- Heusler ZrNi2Ga (space group Fm-3m, No. 225): PET-OMAD-S (machine-learned potential) cell volume per atom 13.7 Å³ per atom; vs expt.: volume 14.21 Å³/atom (diffraction)